DFT results

crystal & space group & system & theory & result & measured \\
\hline
CaSrS₂ & P4/mmm & - & r2SCAN+rVV10 & G 39.4 GPa; Young's modulus E 96.5 GPa; Poisson coefficient 0.22; density 3.17 g cm⁻³; bulk modulus of elasticity 58.3 GPa; universal anisotropy 0.47 & - \\
Pd₄S & P4̄2₁c & neutral vacancy on the Pd sublattice (V_{Pd}), at the Pd-rich extreme & r²SCAN & E_f 0.65 eV & - \\
spinel Al₂MgS₄ & - & - & r²SCAN & computed bandgap energy 3.01 eV & Al2MgS4 (Pnma): optical gap = 4.33 eV (at 13 K, by optical absorption, on a single crystal) \\
MgZnSe2 & R3m & neutral Se vacancy, site 3a at 0 0 0.62, Se-rich & r2SCAN+rVV10 & E_f 4.00 eV & - \\
GdAu2Zn3 & P6/mmm & - & r²SCAN & 5d orbital population per Gd atom (occupied states) 2.6; occupied Gd 5d band center relative to the Fermi level -2.57 eV; 4f orbital population per Gd atom (occupied states) 7.0; occupied Gd 4f band center relative to the Fermi level -5.76 eV; 5d orbital population per Au atom (occupied states) 9.7; occupied Au 5d band center relative to the Fermi level -5.25 eV & - \\
GaFeNb & P6̄2m & - & r²SCAN & Curie-Weiss temperature θCW -1090 K & - \\
FeCoCl₄ & P4̄2c & - & r2SCAN+U+rVV10 & Nv at room temperature 3.3e+20 per cm³; energy separation to the next valence band of the same spin 0.00 eV; magnitude of the VBM offset between spin channels 0.66 eV & - \\
ZnMoO4 & P-1 & - & r2SCAN shifted to the HSE06 gap & lowest photon energy with direct absorption coefficient α_dir ≥ 1 μm⁻¹ 5.19 eV; computed energy difference ΔE (absorption onset minus band gap) 0.08 eV; lowest photon energy with direct absorption coefficient α_dir ≥ 10 μm⁻¹ 5.34 eV; 589 nm absorption coefficient due to k-conserving transitions 0.00 per μm; ideal solar cell efficiency η (thickness L = 0.5 μm, direct absorption) 0.0 % & - \\
LaMgH5 & Cmcm & - & r²SCAN & conduction-band density-of-states effective mass 0.86 m_e; CB effective density of states at room temperature 2e+19 per cm³; energy of the next conduction band above the lowest one 0.73 eV; hole eff. mass 0.63 m_e; hole density-of-states effective mass 1.0 m_e; Nv at room temperature 2.5e+19 per cm³ & - \\
Ni₉V₂Hf & P4/mmm & - & r²SCAN & computed band gap with SOC 0.00 eV & - \\
Cu₂MgSc₃ & P4/mmm & - & r²SCAN & elastic stiffness C11 124 GPa; elastic stiffness C12 44.6 GPa; elastic stiffness C13 53.1 GPa; elastic stiffness C33 90.6 GPa; elastic stiffness C44 57.0 GPa; elastic stiffness C66 39.5 GPa & - \\
Mg₆S₅Te & R3 & - & PBEsol & mh* (harmonic average over directions) 0.847 m_e & - \\
AuPdNb₃ & I4mm & - & r²SCAN & formation enthalpy -0.24 eV per atom & - \\
Ta₃P₅ & Cmcm & - & r²SCAN & minimum optical phonon frequency ω_min at the Γ point (imaginary modes negative) 30.96 cm^-1 & - \\
Ta₅Sr₃O₁₅ & P4/mbm & - & r²SCAN & plasma frequency 2.21 eV; √⟨v_F²⟩ 4.67 ×10⁵ m/s; bulk resistivity × electron mean free path 49.3 ×10⁻¹⁶ Ω m²; plasma frequency along the direction where it is lowest 1.22 eV; plasma frequency along the direction where it is highest 3.42 eV; resistivity × MFP along the best axis 21.8 ×10⁻¹⁶ Ω m² & - \\
La2ZnPdO6 & P21/c & Zn on La's site, in equilibrium with the phases into which the crystal would decompose & r2SCAN with HSE06 band edges & midgap formation energy 2.25 eV & - \\